crystal, symmetry, case, functional, remark, result
Li4P2O7, P-1, -, r2SCAN meta-GGA, -, Pugh ratio (K/G) 1.81; speed of sound (longitudinal) 6.55 km/s; transverse sound velocity 3.69 km/s; mean sound speed 4.11 km/s; TD 552 K; glass limit of κ_lat 1.6 W/mK
rhenium heptafluoride (ReF7), "P-1, #2", -, r2SCAN+rVV10, -, mh* (4° from b) 13 m_0; hole effective mass at 9° from [10−1] 37 m_0
Ta5V2C7, "R-3m, #166", "substitutional P on the C site (site 4 of 4), doped with 14.3% phosphorus", BEEF-vdW, -, DOS within ~0.4 eV of EF 0.449 states/eV per atom
BaPd(010) [Cmcm] on top of MoP2(021) [Cmc21], -, -, r2SCAN+rVV10, -, interface separation energy 1.36 J/m²; minimum interfacial distance 2.38 Å; CPD -2.65 eV
Mg3Au6In, P21/m, -, r2SCAN meta-GGA, -, N(EF) including spin-orbit coupling 0.26 per eV per atom
Ta2IrGa3, "P63/mmc, #194", "neutral Ga vacancy, pure-element reservoirs, 36-atom supercell", r2SCAN meta-GGA, -, formation energy E_f 1.43 eV
ScCuS2, "R-3m, #166", -, r2SCAN meta-GGA, -, ΔHf -1.43 eV atom⁻¹
C13H13ClCuN2O3, "P-1, #2", -, r2SCAN+rVV10, -, distance to the convex hull 204 meV atom⁻¹; cohesive energy per atom 4.93 eV atom⁻¹; theoretical density 1.76 g/cc
InHfS2, R-3m, -, r2SCAN meta-GGA, -, average In Bader charge 0.30 e; average Hf Bader charge 2.12 e; average S Bader charge -1.21 e
ordered Mg0.5Zn0.5Co, "I4/mmm, #139", -, r2SCAN meta-GGA, -, average volume per atom 13.0 Å^3/atom
BaInO3, "Pm-3m, #221", -, r2SCAN+SOC, -, DOS within ~0.4 eV of EF 0.882 states/eV per atom
MgHg7S4Se4, P3m1, +2.4% biaxial strain in the (11-20) plane, N12, -, strain-induced change in total energy 6.716 meV atom⁻¹; avg. in-plane stress (+ = tension) 1.752 GPa
C4Cl3CoO4Sn, "R3, #146", -, HSE06+BSE, -, lowest dipole-allowed exciton energy 3.329 eV
ZrVSi2O7, "C2, #5", at a temperature of 300 K, r2SCAN+U, -, phononic part of the thermal conductivity for heat flow along the crystallographic a axis 7.4 W/mK; κ_lat (b axis) 7.3 W/mK; LTC along the c-axis 7.7 W/mK
Sr2AuSb, "Fm-3m, #225", conduction electrons, r2SCAN + SOC, "The undoped crystal's own electrons and holes change the coefficient by 10 μV/K or more up to 10¹⁸ per cm³ at 600 K and up to 10¹⁹ at 900 K, and the second set's often at heavier doping and lower temperature too. Those values hang on the gap, and on giving electrons and holes the same relaxation time. r2SCAN usually makes a gap too narrow. HSE06 gives these bands a gap of 0.70 eV", thermopower S with 1e+18 carriers/cm³ at 300 K -468 μV/K; thermopower S with 1e+19 carriers/cm³ at 300 K -283 μV/K; thermopower S with 1e+20 carriers/cm³ at 300 K -162 μV/K; thermopower S with 1e+21 carriers/cm³ at 300 K -79 μV/K
LaPdAs2, "P4/nmm, #129", -, r2SCAN meta-GGA, -, computed band-gap energy 0.00 eV
K42Ag10MnTe27, "C2, #5", -, r2SCAN meta-GGA, the magnetic order is undecided, maximum magnetic moment on an individual atom 4.53 μB; saturation magnetisation μ_0M_s 0.02 T; energy of the lowest non-ferromagnetic order relative to the ferromagnetic state 0.0 meV per magnetic atom
Co2Ni3Cu, P4/mmm, "(100) surface, ending in half a plane of Co2Cu over 3 Ni", r2SCAN meta-GGA, -, atom-projected moment m of the Co atoms closest to the surface 2.09 μB; atom-projected moment m of the Ni atoms closest to the surface 0.77 μB
ordered GeSe0.5S1.5, "P2/c, #13", -, r2SCAN+rVV10, -, ΔHf -0.34 eV atom⁻¹
Sr3TeO6, P21/c, -, "a hybrid's calculation of manganese's light (HSE06 ΔSCF on r2SCAN+U's structure, scaled to measurement)", -, Mn²⁺ emission energy 2.327 eV
Ti2Pd2GaSb, "I-42d, #122", -, r2SCAN meta-GGA, -, elastic stiffness C11 182 GPa; elastic stiffness C12 111 GPa; elastic stiffness C13 109 GPa; elastic stiffness C33 180 GPa; elastic stiffness C44 66.5 GPa; elastic stiffness C66 66.4 GPa
Ba2N2H, "C2/c, #15", -, SevenNet-0 (machine-learned potential), -, incompressibility 35 GPa
amorphous InGaZnO4, -, interstitial F, HSE06 hybrid DFT, this method failed its lab check; a learned potential made the glass; the carrier often lies away from the defect, SD of the (0/-1) level above EV over sites 0.36 eV
V(AsO3)(O2), "Cc, #9", -, r2SCAN meta-GGA, -, theoretical density 3.09 g/cc; decomposition energy (negative if stable) 344 meV atom⁻¹; cohesive energy per atom 4.63 eV atom⁻¹
TaWSSe3, "P-6m2, #187", "neutral Se vacancy (site 3 of 3), pure-element reservoirs, 36-atom supercell", rVV10, -, formation energy E_f 3.09 eV
Y5ScZn6, Cmmm, -, r2SCAN meta-GGA, -, density of electronic states at εF 0.88 per eV per atom
SrBi2B4O10 (010) surface, "P-1, #2", "top layer half a layer of O, then B", r2SCAN meta-GGA, -, ESS − EV (filled surface states) 0.25 eV; depth of empty surface states below the conduction band minimum 0.15 eV; mean of the two principal surface stresses (tension positive) -0.1 N/m
Co7Pd, "P-6m2, #187", -, r2SCAN meta-GGA, -, slope of ln(magnetic moment) vs. ln(volume) 0.43; bulk modulus 218 GPa
RbAcSnS3, P21/m, -, r2SCAN + SOC, -, spin-splitting energy ΔE (VB) 0.00 meV; k-linear spin-splitting coefficient of the valence band 0.00 eV Å; CB spin splitting 0.00 meV; conduction band spin splitting parameter αc 0.00 eV Å
MgF2(101) [P42/mnm] with a CaMg2Sb2(10-11) [P-3m1] overlayer, -, -, r2SCAN+rVV10 with HSE06 band edges, -, valence band step from MgF2 to CaMg2Sb2 7.40 eV; conduction band step from MgF2 to CaMg2Sb2 -1.06 eV
GaP0.636As0.364, F-43m, random alloy, HSE06 hybrid DFT, -, computed energy gap including spin-orbit interaction 2.07 eV; computed lowest direct bandgap 2.23 eV; computed band-gap bowing 0.20 eV
"junction between β-(Al0.125Ga0.875)2O3 and β-(Al0.625Ga0.375)2O3, strained to β-Ga2O3 (010)", -, -, a dielectric-dependent hybrid + SOC, this method failed a lab check: barrier for holes, valence band step from β-(Al0.625Ga0.375)2O3 to β-(Al0.125Ga0.875)2O3 0.111 eV